Simulation summary

Q: What does r²SCAN give for CdCr2Se4 (space group Fd-3m) (on the lattice of CdCr2S4)?
A: The calculated band gap is 0.4 eV.
As measured, unstrained CdCr2Se4 (spinel, Fd-3m) has an optical gap of 1.32 eV (absorption edge).

Task: estimate the HSE06 result for ScGaZnO4 (space group R3m).
Answer: calculated band gap 4.2 eV

Task: estimate the r2SCANh result for AgGaGeSe4 (space group I-4).
Answer: calculated band gap 2.3 eV
As measured, Ag0.5Ga0.5Ge0.5Se2 (alloy, I-42d) has a band gap of 1.85 eV (optical absorption).

Task: estimate the GW (G0W0 from PBE) result for B3 beryllium monosulfide (at 12 GPa).
Answer: calculated band gap 4.1 eV
In the lab, BeS (F-43m) at ambient pressure shows a band gap of 5.5 eV.

Task: estimate the BLYP result for rhombohedral GeHf₅N₈ (space group R3̄m).
Answer: calculated band gap 0.7 eV

Q: What does HSE06+D3 give for hexagonal KNbSe₂ (space group P6₃/mmc)?
A: The calculated band gap is 1.3 eV.

Q: What does DD-RSH-CAM with spin-orbit coupling give for Rb5S2Cl (space group P21/c)?
A: The calculated band gap is 4.3 eV.

Q: What does r2SCAN+U give for trigonal AlF₉V₂ (space group P3̄m1)?
A: The calculated band gap is 1.7 eV.

Q: What does HSE06 give for cubic OsSeZr (space group F4̄3m)?
A: The calculated band gap is 0.0 eV.

Task: estimate the PBE result for infinite-layer CaCuO₂ (-1% biaxial strain in the (100) plane).
Answer: calculated band gap 0.0 eV
In experiments on unstrained CaCuO2 (P4/mmm), the band gap is 1.5 eV.

Task: estimate the WC result for tetragonal HfN₂Zr (space group P4/mmm).
Answer: calculated band gap 0.0 eV

Q: What does r²SCAN give for KFe2F6 (space group Cmmm)?
A: The calculated band gap is 0.3 eV.